Simulation summary

We ran r2SCAN+rVV10 with HSE06 band edges on Ta_Mo in alpha-molybdenum trioxide (remark: further charges may be stable) and found that its free-to-bound emission linewidth at 300 K (electron capture in charge state 0) is 0.67 eV.

We ran r2SCAN+rVV10 on samarium oxybromide [P4/nmm] (at 600 K) and found that its 50% thermal conductivity accumulation frequency is 69 cm^-1 and its 90% thermal conductivity accumulation frequency is 423 cm^-1.

We ran HSE06 + SOC on hole carriers in tin triphosphide [R3̄m] and found that its thermopower at 900 K for a doping level of 1e+18 cm⁻³ is 7 uV/K, its thermopower at 900 K for a doping level of 1e+19 cm⁻³ is 7 uV/K, its thermopower at 900 K for a doping level of 1e+20 cm⁻³ is 7 uV/K and its thermopower at 900 K for a doping level of 1e+21 cm⁻³ is 5 uV/K.

We ran DFT (r2SCAN) on BaNb4O5F [P4/mmm] and found that its density of states at the Fermi energy is 0.18 per eV per atom.

When KV₃O₆(SeO₃)₂ [Cm] is calculated with DFT (r2SCAN), the average volume per atom is 15.8 Å³ per atom. Experimentally, KV3O6(SeO3)2 (P63) has a volume of 13.91 Å³/atom (298 K, diffraction).

We ran BLYP on the V-Cu compound VCu₃ [Fm3̄m] and found that its average volume per atom is 13.0 Å³ per atom.

We ran r2SCAN + SOC on holes in YCuS2 [P212121] (remark: The undoped crystal's own electrons and holes change the coefficient by 10 μV/K or more up to 10¹⁸ per cm³ at 900 K, and the second set's often at heavier doping and lower temperature too. Those values hang on the gap, and on giving electrons and holes the same relaxation time. r2SCAN usually makes a gap too narrow. HSE06 gives these bands a gap of 2.10 eV) and found that its thermopower at 300 K for a doping level of 1e+18 cm⁻³ is 582 uV/K, its thermopower at 300 K for a doping level of 1e+19 cm⁻³ is 386 uV/K, its thermopower at 300 K for a doping level of 1e+20 cm⁻³ is 211 uV/K and its thermopower at 300 K for a doping level of 1e+21 cm⁻³ is 94 uV/K.

We ran r2SCAN with HSE06 band edges on C_N in magnesium imide [P6/m] (site 6k at 0.08 0.35 0.5) and found that its unpaired electron count at charge +3 is 0.00, its unpaired electron count at charge +2 is 1, its unpaired electron count at charge 0 is 1 and its unpaired electron count at charge -1 is 0.00.

We ran r2SCAN+rVV10 on barium bismuth antimonide (BaBi₂Sb) [C2/m] and found that its main component Vzz of the EFG tensor at Ba is -7.20 ×10²¹ V/m², its EFG asymmetry parameter η at the Ba site is 0.64, its Ba quadrupolar coupling magnitude is 41.1 MHz, its highest nuclear quadrupole resonance frequency of barium is 21.9 MHz, its main component Vzz of the EFG tensor at Bi is -53.6 ×10²¹ V/m² and its EFG asymmetry parameter η at the Bi site is 0.36.

When the (001) surface of HfGaAl [P4/nmm] (7.0 Å film) is calculated with DFT (r2SCAN), the surface energy σ is 1.71 J/m2.

We ran hybrid DFT (HSE06) on PbZn3Te4 [R3m] and found that its calculated energy gap is 1.18 eV.

When a dilute Ta solute in D023-ZrGa3 [I4/mmm] is calculated with DFT (r2SCAN) (remark: it replaces Zr; with a chemical potential of -2.09 eV for the replaced atom), the heat of solution ΔH_sol from the pure element is -0.42 eV.

When bismuth indium telluride (BiInTe) [Pnma] is calculated with r2SCAN + SOC (remark: The undoped crystal's own electrons and holes change the coefficient by 10 μV/K or more up to 10¹⁹ per cm³ at 600 K and up to 10²⁰ at 900 K, and the second set's often at heavier doping and lower temperature too. Those values, of which some even have their sign reversed, hang on the gap, and on giving electrons and holes the same relaxation time. r2SCAN usually makes a gap too narrow. HSE06 gives these bands a gap of 0.37 eV), the thermoelectric power of the undoped crystal parallel to the a axis at 300 K is -255 uV/K, the thermoelectric power of the undoped crystal parallel to the a axis at 600 K is -200 uV/K, the thermoelectric power of the undoped crystal parallel to the a axis at 900 K is -191 uV/K, the intrinsic Sbb(300 K) is -97 uV/K and the intrinsic Sbb(600 K) is 2 uV/K.

When the (011) facet of ytterbium copper tungsten oxide (YbCuW₂O₈) [P2/c] (outermost layer half a layer of O, subsurface CuO) is calculated with DFT (r2SCAN), the Δz of surface O (positive away from the slab center) is 0.09 Å.

When V_Se in HgCd₂SeS₂ [Cmc2₁] is calculated with DD-RSH-CAM (remark: further charges may be stable), the (2+/0) CTL above the VBM is 1.26 eV and the (2+/0) CTL below the CBM is 0.54 eV.

We ran HSE06+BSE on beta-lutetium pyrosilicate (+1.5% biaxial strain in the (100) plane) (remark: doubtful) and found that its binding energy E_bind of the lowest momentum-direct exciton is 0.961 eV, its EX (lowest bright state) is 5.542 eV and its n(589 nm) with excitonic effects is 1.843. In experiments on Lu2Si2O7 (C2/m), the refractive index is 1.74 (Ce-doped).